Task: estimate the PBEsol result for ZnIn2SeS3 (Cm).
Answer: lowest zone-centre optic mode frequency (negative when imaginary) 71.26 cm-1

Q: What does HSE06 give for C18H12N2O2Pt (P21/c)?
A: The calculated band gap is 2.26 eV.

Q: What does GW (G0W0 from r2SCAN) give for a neutral oxygen interstitial defect (O_i) in ScGa4Al3N8 (Cm) (32-atom supercell)?
A: The calculated maximum bandgap in the neighbourhood of the Fermi energy is 4.227 eV and the calculated E_gap (HOMO-LUMO) is 4.227 eV.

Task: estimate the r2SCAN+D4 result for CsLu7S11 (Cmce).
Answer: volume 25.0 Å3/atom
In the lab, it shows a volume of 25.13 Å³/atom (293 K, diffraction).

Task: estimate the r²SCAN result for LaAu4Al8Si (P4mm).
Answer: mean imaginary part of the interband dielectric function from 800 to 2500 nm 40

Q: What does r²SCAN give for a neutral Mg-on-Pd antisite (site 1 of 3) in Ba2MgPd4In3 (P-4m2) (30-atom cell, from the pure elements)?
A: The formation enthalpy is 1.15 eV.

Task: estimate the r2SCAN+rVV10 result for K2YNpS4 (P2/m).
Answer: site-resolved magnetic moment (Np) 3.63 Bohr magnetons

Q: What does r2SCAN+rVV10 give for CsH(110)/LaGaO3(001)?
A: The ideal work of separation is 0.95 J/m², the shortest interfacial contact distance is 1.68 Å and the interface dipole is -2.40 eV.

Task: estimate the r²SCAN result for Sr2CaO3 (P-3m1).
Answer: harmonic average of the effective mass of holes over crystal directions 0.884 m₀, shear modulus (VRH average) 64.88 GPa, Young's modulus E in the Hill approximation 160.1 GPa, c11 181.8 GPa and c12 57.40 GPa

Task: estimate the an optimally tuned hybrid with spin-orbit coupling result for Rb2HgSnSe4 (I-42m).
Answer: calculated band gap 2.82 eV

Task: estimate the PBEsol result for SnPtS2Te2 (Imm2) (+2% uniaxial strain along [010]).
Answer: DOS near E_F (about ±0.4 eV) 0.301 states/eV per atom, strain energy E_s 1.164 meV per atom and uniaxial stress σ (positive in tension) 0.751 GPa

Q: What does r2SCAN+SOC give for MnRhAl2 (P4/mmm)?
A: The spin contribution to the magnetization is 0.56 T.

Task: estimate the PET-OMat-S (machine-learned potential) result for YAu2Al (Fm-3m).
Answer: volume 19.8 Å3/atom

Q: What does r²SCAN give for a random alloy of La0.125Y0.875VO4 (I41/amd)?
A: The mean separation between nearest-neighbor lanthanum and oxygen atoms is 2.47 Å and the mean separation between nearest-neighbor yttrium and oxygen atoms is 2.38 Å.

Q: What does PBEsol give for Al4BSb5 (R3m)?
A: The lowest zone-centre optic mode frequency (negative when imaginary) is 35.31 cm-1.

Task: estimate the r²SCAN result for YPtCu (P-6m2).
Answer: intensity reflection coefficient at 450 nm 52 %, intensity reflection coefficient at 550 nm 53 %, intensity reflection coefficient at 633 nm 52 % and intensity reflection coefficient at 650 nm 50 %

Task: estimate the r2SCAN+rVV10 result for RbPbInCl6 (P-31c).
Answer: modulus of the chlorine nuclear quadrupole coupling e²Qq/h 19.5 MHz and highest nuclear quadrupole resonance frequency of chlorine 10.5 MHz

Task: estimate the PBEsol result for RbPtO6Cl (P312).
Answer: lowest zone-centre optic mode frequency (negative when imaginary) 65.35 cm-1, mean electronic dielectric constant ε_∞ 4.984, directionally averaged long-wavelength refractive index 2.232 and optical birefringence (extraordinary minus ordinary) -0.849

Q: What does r2SCAN+rVV10 give for Rb2BaCdBr6 (P21/c)?
A: The modulus of the barium nuclear quadrupole coupling e²Qq/h is 8.65 MHz, the highest nuclear quadrupole resonance frequency of barium is 4.38 MHz, the EFG V_zz (Cd) is 1.42 ×10²¹ V/m² and the asymmetry parameter η of the Cd EFG tensor is 0.37.

Task: estimate the HSE06+SOC result for holes in SrSnF6 (Fm-3m) (remark: The holes are so heavy that they may hop rather than move in bands, which the calculation assumes).
Answer: S at carrier concentration 1e+18 cm⁻³ and T = 300 K 848 μV/K, S at carrier concentration 1e+19 cm⁻³ and T = 300 K 650 μV/K, S at carrier concentration 1e+20 cm⁻³ and T = 300 K 452 μV/K and S at carrier concentration 1e+21 cm⁻³ and T = 300 K 253 μV/K

Task: estimate the r2SCAN with HSE06 band edges result for interstitial oxygen (O_i) in kyawthuite (bismuth antimonate).
Answer: transition level (2-/0) above E_v 2.69 eV and transition level (2-/0) below E_c 1.60 eV

Q: What does r²SCAN give for Ir2NiGa (P4/mmm)?
A: The DOS near E_F (about ±0.2 eV) is 0.765 states/eV per atom, the ⟨v_F⟩ is 3.426 10⁵ m/s, the shear modulus (VRH average) is 98.73 GPa, the Young's modulus E in the Hill approximation is 264.4 GPa, the c11 is 466.1 GPa and the c12 is 116.5 GPa.

Task: estimate the r2SCAN+SOC result for Mn6CoIr (Amm2).
Answer: Co orbital moment for magnetization along the a axis 0.050 Bohr magnetons and orbital magnetic moment of cobalt with spins along c 0.046 Bohr magnetons

Task: estimate the r²SCAN result for BaYCuSi3 (Fmmm).
Answer: product of resistivity and electron mean free path along the least favourable axis 40.7 ×10⁻¹⁶ Ω m²